Simulation summary

Crystal & Space group & Case & Theory & Remark & Result & lab value \\
\hline
Cmc21 BaZnF4(010) on Pm-3m BaSnO3(100), fit 3 & - & - & r2SCAN+rVV10 with HSE06 band edges & - & valence offset (film less substrate) -1.57 eV; conduction offset (film less substrate) 3.01 eV & - \\
InSnTe₂ & R3̄m & - & r2SCAN+rVV10 & - & resistivity times mean free path along worst axis 19.8 ×10⁻¹⁶ Ω m² & - \\
rhombohedral TiF3 & R-3c & - & r2SCAN+D4 & - & volume 14.0 Å³ per atom & volume = 14.53 Å³/atom (diffraction) \\
I4mm Pb2ZrTiO6(100) [perovskite (110)] on Cmcm Sr2Ta2O7(010) & - & - & r2SCAN+rVV10 & - & shortest distance across 2.38 Å & - \\
(102̄)-oriented Sc₆TeSe₂ surface & P2₁/c & - & r²SCAN & - & surface energy 0.86 J/m² & - \\
SrAg₂F₁₁ & I4/mcm & - & r2SCAN shifted to the HSE06 gap & - & calculated onset above band gap 0.02 eV; onset of direct absorption at 10 per μm 1.86 eV; efficiency of an ideal solar cell 0.5 μm thick by direct absorption 25.6 % & - \\
ZnCrSnSe4 & Imma & - & r²SCAN & - & states at Fermi level with spin-orbit coupling 0.36 per eV per atom & - \\
TaW₅Nb & Fmm2 & - & GGA-PBEsol & - & elastic Debye temperature 352.2 K & - \\
La6NiSn2 & Fm-3m & - & r²SCAN & - & formation energy -0.51 eV per atom & - \\
germanium phosphide & - & two-dimensional crystal, 180°-twisted bilayer, P-on-Ge stacking & MACE-MPA-0+D3(BJ) (machine-learned potential) & - & binding energy of the two layers 0.483 J/m² & - \\
C14H17N3 & P-1 & - & r2SCAN+rVV10 shifted to the HSE06 gap & - & refractive index at 589 nm (at 41° from b) 1.52; refractive index at 589 nm (at 39° from a) 1.85; refractive index at 589 nm (at 35° from c) 2.10 & - \\
Cs₂Ac₂USe₆ & C2/m & - & r2SCAN+rVV10 & - & energy above hull 52 meV/atom; cohesive energy 4.78 eV/atom; density 5.49 g/cm³; formation energy with spin-orbit coupling -1.922 eV/atom & - \\
MnO(SO₄) & C2/c & - & r2SCAN+U & - & largest spin moment within a sphere 2.27 μB; best other order less best altermagnet -1.3 meV per magnetic atom & - \\
PdAu₄Sn & C2/m & under biaxial strain of +2.25% in the (010) plane & SevenNet-l3i5 (machine-learned potential) & - & lowest optical phonon at the zone centre (negative if imaginary) 29.95 cm⁻¹ & - \\
ReAlGe & I4mm & at T = 600 K & r²SCAN & - & cubic forces at classical thermal displacements percent of harmonic 16; four phonon percent of heat carrying phonons scattering 9; tunnelling percent of conductivity 1 & - \\
TiNb₅C₃ & P31m & - & r2SCAN+SOC & doubtful: the cell and its end members may not have kept one structure & energy of mixing from Nb2C and Ti2C in the P-3m1 structure -3.785 meV/atom & - \\